Simulation summary

- a-Si$_{0.4286}$N$_{0.5714}$, Ru interstitial (Ru$_\text{i}$), site average: HSE (remark: this method missed its lab check in oxides; a learned potential made the glass; often inside a band) E$_t$ − E$_V$, vertical transition +2 → +3 -0.75 eV, vertical transition level (+2 → +3), depth below the conduction band minimum 4.91 eV
- Ba6Si2I3Br (C2/m): r2SCAN+rVV10 Ba 5p orbital occupancy per atom 6.0, barycentre of the filled part of the Ba 5p band referenced to the Fermi energy -14.10 eV, Si 3p orbital occupancy per atom 4.4, barycentre of the filled part of the Si 3p band referenced to the Fermi energy -0.49 eV, I 5p orbital occupancy per atom 5.7, barycentre of the filled part of the I 5p band referenced to the Fermi energy -4.74 eV
- WCrO$_4$ (Cmmm): PBEsol+U wavenumber of the most intense infrared band 549 1/cm, intensity of the strongest infrared line 2330 km/mol, IR intensity summed over all modes 7515 km/mol, highest infrared-active longitudinal optical mode frequency 790 1/cm
- Cd$_2$CuV (P4/mmm): PBEsol+DMFT (remark: not the ground state) largest local d moment surviving at long times in the paramagnet 3.512 μ_B, instantaneous d-shell moment (maximum over sites) 3.719 μ_B
- ZrZnSe$_2$S (P$\bar{3}$m1): r²SCAN magnetic moment 0.00 μB/atom
- RhSe2 (Pnma): r²SCAN DOS at E$_F$ 0.16 per eV per atom
- NbMo (Imma): r²SCAN reflectivity at 450 nm 59 %, reflectivity at 550 nm 58 %, reflectivity at 633 nm 59 %, reflectivity at 650 nm 60 %
- YNiPtGa (P63mc): r²SCAN calculated fundamental gap including spin–orbit effects 0.00 eV
- film of marcasite-type CuSe$_2$(010) on cubic BaF$_2$(110), lattice match 2: r2SCAN+rVV10 (remark: this method failed a lab check: work of separation) interfacial work of separation 0.249 J m⁻²
- stannite-type ZnCu$_2$SiTe$_4$, conduction electrons: HSE06+SOC peak τ-scaled power factor σS²/τ at 300 K under the constraint abs(S) ≥ 100 μV K⁻¹ 4.5 ×10¹⁰ W/(m K² s), peak τ-scaled power factor σS²/τ at 600 K under the constraint abs(S) ≥ 100 μV K⁻¹ 14 ×10¹⁰ W/(m K² s), peak τ-scaled power factor σS²/τ at 900 K under the constraint abs(S) ≥ 100 μV K⁻¹ 27 ×10¹⁰ W/(m K² s)
- Co$_2$Mn$_3$ (R$\bar{3}$m): r²SCAN stiffness coefficient c$_{11}$ 256 GPa, stiffness coefficient c$_{12}$ 65.1 GPa, stiffness coefficient c$_{13}$ 44.1 GPa, stiffness coefficient c$_{33}$ 291 GPa, stiffness coefficient c$_{44}$ 70.5 GPa, stiffness coefficient c$_{14}$ -41.0 GPa
- Sr9Sn3O2 (P-3m1): r²SCAN dE_g/dP -36.5 meV/GPa, calculated dE_g/d ln V 1.40 eV, calculated derivative of the smallest direct gap with respect to ln V 1.70 eV, inverse volume compressibility 38.4 GPa
- CrEuO$_4$ (I4$_1$/amd): r²SCAN (remark: may be too low, without LO-TO splitting) high-frequency edge of the phonon DOS 919 1/cm
- beta-boron oxide (Cmc2$_1$), O vacancy defect (Vac$_\text{O}$), Wyckoff site 4a, (x, y, z) = (0, 0.25, 0.93), atomic chemical potentials minimizing the defect formation energy: r2SCAN with HSE06 band edges (remark: further charges may be stable) formation energy with the Fermi level at midgap 2.14 eV
- CuRh$_5$Ti$_4$ (P4/mmm), neutral Rh vacancy defect (Vac$_\text{Rh}$) (site 1 of 3), 40-site supercell, all Δμ = 0 relative to the elemental phases: optB88-vdW (remark: doubtful: it includes the strain energy of another functional's geometry) defect formation enthalpy ΔH$_f$ 1.91 eV
- LaRhAsF (P4/nmm), (101) surface, 10.9 Å film: MS-B86bl (remark: doubtful: it includes the strain energy of another functional's geometry) surface energy 0.82 J m⁻²
- HfTl electrode on amorphous ZrO$_2$: r²SCAN (remark: a learned potential made the glass; this method failed a lab check: effective work function on HfO₂) effective workfunction Φ$_{eff}$ 3.67 eV
- SnIrTm (P$\bar{6}$2m): r²SCAN imaginary part of the interband dielectric function at 3 eV 17, imaginary part of the interband dielectric function at 5 eV 10
- Zr2Mo2C3 (C2/m), double counting: fixed, bands: pbesol, kelvin: 600: PBEsol+DMFT at 600 K with a fixed double counting magnetic-ion contribution to the states at the poorer edge of the DMFT gap (0 if there is no gap or a wide band sets it) 0.00 %
- Mg4PtSi2 (R-3m), (11-20) surface, 8.8 Å film: r²SCAN surface energy 0.97 J m⁻²
- VNiO$_4$ (P2/c), under uniaxial strain of -1.5% in the [010] direction: PBEsol+DMFT largest local d moment surviving at long times in the paramagnet 0.837 μ_B, instantaneous d-shell moment (maximum over sites) 1.399 μ_B, quasiparticle mass renormalisation 3.032
- CdKBr$_2$Cl (P2$_1$/m): r2SCAN+rVV10 average electron effective mass 0.41 m0
- Al$_5$Mn$_3$ (I4/mmm): r²SCAN volume per atom 14.1 Å³/atom
- TiLi$_2$Cs$_2$Se$_4$ (C222): HSE calculated band gap 2.86 eV
- AcPm$_2$Cs$_3$Te$_6$ (C2/m): r2SCAN+rVV10 shifted to the HSE06 gap long-wavelength refractive index 2.42, electronic dielectric constant 5.84, 589 nm refractive index 2.69, long-wavelength birefringence 0.110, birefringence (λ = 589 nm) 0.201, photon energy at which the direct absorption coefficient reaches 1 μm⁻¹ 2.67 eV
- Y$_6$TeSe$_3$S$_2$ (C2/m): r²SCAN mean atoms-in-molecules (AIM) charge on Y 1.68 e, mean atoms-in-molecules (AIM) charge on Te -1.53 e, mean atoms-in-molecules (AIM) charge on Se -1.60 e, mean atoms-in-molecules (AIM) charge on S -1.86 e
- ZrSnTe (P4/nmm): r²SCAN percentage change in lattice constant a for a volume change of 1% 0.33, Δc/c (%) per 1% ΔV/V 0.34
- ordered Ba$_{0.25}$Sr$_{0.75}$ZrO$_3$(010) slab (Pm), outermost layer BaSrO$_2$, subsurface O and, on the other side, outermost layer O, subsurface O and 2 Zr: r²SCAN mean surface excess energy per unit area 1.16 J m⁻², E − E$_{VBM}$ of occupied surface states 0.77 eV, average isotropic surface stress (positive = tensile) 1.5 N/m
- ZrN (P63/mmc), no spin: r²SCAN volume per atom 12.3 Å³/atom; vs observed: ZrN (Fm-3m): volume = 11.99 Å³/atom (diffraction)
- high-pressure clinoenstatite (magnesium metasilicate) (C2/c): r²SCAN ΔH$_f$ -3.06 eV atom⁻¹; vs observed: MgSiO3 (α1): formation enthalpy = -3.2107 eV/atom (298 K)
- AuCa$_2$Sb (P4/mmm): r2SCAN+rVV10 DOS at E$_F$ 0.27 per eV per atom
- RhCoZnO$_4$ (P4$_1$22): DD-r2SCANH with spin-orbit coupling calculated band gap 2.80 eV